Simulation summary

Calculations on BaIr2In9 [P6/mmm] with PBEsol with spin–orbit coupling yield a plasma energy ħω_p of 2.5 eV, a Fermi-surface rms of the electron group velocity of 0.61 ×10⁶ m/s, an Allen–Dynes logarithmically averaged phonon energy of 7.4 meV, an Allen–Dynes root-mean-square phonon frequency ω<sub>2</sub> of 10 meV, a λ⟨ω²⟩ of 22 meV² and a phonon energy at which the cumulative electron-phonon coupling λ(ω) reaches half its total of 7.8 meV. Calculations on monoclinic TiGeTe<sub>4</sub> [P2/m] with r2SCAN+D4 yield an E<sub>exfol</sub> of 16.9 meV/Å². Calculations on monoclinic CdSeCl [P2/m] with r2SCAN with spin–orbit coupling yield a spin-splitting energy ΔE (VB) of 0.00 meV, a linear-in-k valence-band spin-splitting parameter of 0.00 eV Å, a conduction-band spin splitting of 0.00 meV and a conduction band spin splitting parameter α<sub>c</sub> of 0.00 eV Å. With r2SCAN with spin–orbit coupling, we obtain for holes in Ba5BiSbO2 [P4/mmm] (remark: The undoped crystal's own electrons and holes change the coefficient by 10 μV/K or more up to 10¹⁸ per cm³ at 600 K and up to 10¹⁹ at 900 K, and the second set's often at heavier doping and lower temperature too. Those values, of which some even have their sign reversed, hang on the gap, and on giving electrons and holes the same relaxation time. r2SCAN usually makes a gap too narrow. HSE06 gives these bands a gap of 0.52 eV) a thermoelectric power (TEP) at 900 K with doping of 1e+19 per cubic centimetre of 235 μV/K, a thermoelectric power (TEP) at 900 K with doping of 1e+20 per cubic centimetre of 189 μV/K and a thermoelectric power (TEP) at 900 K with doping of 1e+21 per cubic centimetre of 80 μV/K. In the lab, Zn2SiO4 (Imma) shows a volume of 9.90 Å³/atom (diffraction). With r²SCAN, we obtain for Zn2SiO4-V [Imma] a volume per atom of 9.9 Å3/atom. With r²SCAN, we obtain for YAg3Al2 [Cmmm] a formation energy per atom of -0.32 eV per atom. With PBEsol, we obtain for Hf2SnTe3H6 [Cm] a DOS within ~0.4 eV of E<sub>F</sub> of 0.333 states/eV per atom. Calculations on orthorhombic Ga(100)/tetragonal ZnF<sub>2</sub>(100) with r2SCAN+rVV10 with HSE06 band edges (remark: this method failed a lab check: a barrier's change between two metals on one substrate) yield an electron injection barrier of 0.64 eV and a hole injection barrier of 5.51 eV. Calculations on tetragonal V<sub>2</sub>CuSb<sub>3</sub> [P-4m2] with r²SCAN yield a magnetic moment on the vanadium atom of 1.15 μ_B. Calculations on tetragonal MgMnGaO<sub>4</sub> [P4<sub>1</sub>22] with r2SCAN+U (remark: without LO-TO splitting) yield a maximum zone-center phonon frequency (no LO-TO splitting) of 720 cm-1. Calculations on tetragonal MgGaAlO<sub>4</sub> [P4<sub>1</sub>22] with r²SCAN yield an electric field gradient V<sub>zz</sub> at Mg of 0.032 ×10²¹ V/m², a Mg-site field-gradient asymmetry parameter of 0.11, an absolute value of eQV_zz/h at the magnesium nucleus of 0.156 MHz, a highest NQR transition frequency for Mg of 0.047 MHz, an electric field gradient V<sub>zz</sub> at Ga of -2.74 ×10²¹ V/m² and a Ga-site field-gradient asymmetry parameter of 0.08. Calculations on Ta3I7 [Cmce] with HSE06 yield a theoretical direct band gap of 1.30 eV, a theoretical band gap in the presence of spin-orbit coupling of 1.24 eV and a theoretical SOC-corrected minimum direct gap of 1.28 eV. Calculations on full-Heusler Ru<sub>2</sub>VSi with BLYP yield a lattice parameter a of 6.017 angstrom. Calculations on orthorhombic SrLa<sub>2</sub>O<sub>4</sub> [Pnma] with r2SCAN shifted to the HSE06 gap yield a refractive index extrapolated to infinite wavelength of 1.98, an electronic contribution to the dielectric constant of 3.94, an index of refraction at 589 nm of 2.02, a long-wavelength Δn of 0.028, a 589 nm birefringence of 0.030 and an Abbe coefficient of 36. Calculations on verneite (Na<sub>2</sub>Ca<sub>3</sub>Al<sub>2</sub>F<sub>14</sub>) with r²SCAN yield an electric field gradient V<sub>zz</sub> at Na of -1.34 ×10²¹ V/m², a Na-site field-gradient asymmetry parameter of 0.00, an absolute value of eQV_zz/h at the sodium nucleus of 3.37 MHz, a highest NQR transition frequency for Na of 1.68 MHz, an electric field gradient V<sub>zz</sub> at Ca of 1.81 ×10²¹ V/m² and a Ca-site field-gradient asymmetry parameter of 0.82. With r²SCAN, we obtain for K2PtCl4F2 [I4/mmm] an ab-plane effective electron mass of 0.65 m_e and an effective electron mass in the c direction of 8.7 m_e. With r2SCAN+rVV10, we obtain for triclinic C<sub>8</sub>H<sub>7</sub>EuO<sub>9</sub>S [P-1] an electric field gradient V<sub>zz</sub> at S of -1.92 ×10²¹ V/m², a S-site field-gradient asymmetry parameter of 0.33, an absolute value of eQV_zz/h at the sulfur nucleus of 3.22 MHz and a highest NQR transition frequency for S of 1.64 MHz. With r2SCAN+rVV10, we obtain for orthorhombic Cs<sub>2</sub>LiAlP<sub>2</sub> [Ibam] an E_above_hull of 0.0 meV atom⁻¹, a cohesion energy of 3.12 eV per atom and a ρ of 3.77 g/cm³. With r²SCAN, we obtain for hexagonal Zr<sub>3</sub>Ti<sub>3</sub>GaBi<sub>2</sub> [P-62m] (+2.4% biaxial strain in the (0001) plane) a lattice strain perpendicular to the (0001) planes of -1.910 %. With RPA+ on HSE06's orbitals, we obtain for F migration by the interstitial mechanism in BN (zinc-blende, charge +1) (remark: r2SCAN's barrier changed by +0.38 eV from the smaller supercell to the larger, so it may not be converged in the cell's size; r2SCAN's value in the smaller cell, where this and the later corrections are taken, differs from the larger cell's by 0.23 eV; The program warned of gap_may_close; this method missed its lab check) a migration barrier in all three dimensions of 1.85 eV. Calculations on Sr3IrO6 [R-3] (at 600 K) with r²SCAN yield a lattice thermal conductivity along the a axis of 3.1 W/(m·K), a κ<sub>ph</sub> ∥ b of 3.1 W/(m·K) and a lattice thermal conductivity along the c axis of 2.6 W/(m·K). With r²SCAN, we obtain for orthorhombic Mg<sub>5</sub>Au<sub>6</sub>Al [Immm] an average Mg Bader charge of 1.62 e, an average Au Bader charge of -1.65 e and an average Al Bader charge of 1.78 e. With r²SCAN, we obtain for NaPrS2 [R-3m] a formation energy per atom of -2.06 eV per atom. Calculations on C4H2KN5O6 [P21/c] with r2SCAN+rVV10 yield a theoretical direct band gap of 2.07 eV. With r2SCAN+rVV10, we obtain for I222 Ag2BaSnSe4(010) on F-43m CdS(111)A a work of separation W<sub>sep</sub> of 0.71 J m⁻², a closest atomic contact across the interface of 2.54 angstrom and a potential step due to the interface dipole of 0.07 eV. Calculations on orthorhombic SrGa<sub>2</sub>S<sub>4</sub> [Fddd] with r²SCAN yield a phonon cutoff frequency of 409 cm-1, a mean vibrational frequency of 210 cm-1, a first-moment Debye temperature of 402 K, a largest phonon band gap of 34 cm-1, a vibrational energy at 0 K of 39.0 meV atom⁻¹ and a specific heat at constant volume at 298 K of 0.443 J g⁻¹ K⁻¹. With r²SCAN, we obtain for tetragonal LaAuZn<sub>3</sub> [I4mm] a Fermi-level DOS projected onto La 5d orbitals (per eV per La atom) of 1.50, a Fermi-level DOS projected onto La 4f orbitals (per eV per La atom) of 0.15, a Fermi-level DOS projected onto Au 5d orbitals (per eV per Au atom) of 0.095 and a Fermi-level DOS projected onto Zn 3d orbitals (per eV per Zn atom) of 0.010. Calculations on zeta-Mn<sub>2</sub>N with r²SCAN yield a total magnetic moment per atom of 0.00 μB/atom. Calculations on tetragonal AgCu<sub>2</sub>NbSe<sub>4</sub> [P-42m] with r2SCAN and r2SCAN+rVV10 yield an electronic contribution to the dielectric constant of 6.59, an ionic dielectric constant of 0.33, a refraction index of 2.57, a double refraction of 0.145, an electronic zero-frequency reflectivity R(0) of 0.193 and an electronic polarizability of 29.9 Å³ per formula unit. With PBEsol, we obtain for hexagonal SnGe [P-6m2] a volume per atom of 28.6 Å3/atom. Calculations on LaNi6Ga6 [Immm] with r²SCAN yield a ρλ product along the least favorable axis of 23.6 ×10⁻¹⁶ Ω m². Calculations on Sc2FeCo2 [Immm] with r²SCAN yield an electric field gradient V<sub>zz</sub> at Sc of -2.61 ×10²¹ V/m², a Sc-site field-gradient asymmetry parameter of 0.42, an absolute value of eQV_zz/h at the scandium nucleus of 13.9 MHz, a highest NQR transition frequency for Sc of 2.92 MHz, an electric field gradient V<sub>zz</sub> at Fe of 6.90 ×10²¹ V/m² and a Fe-site field-gradient asymmetry parameter of 0.56.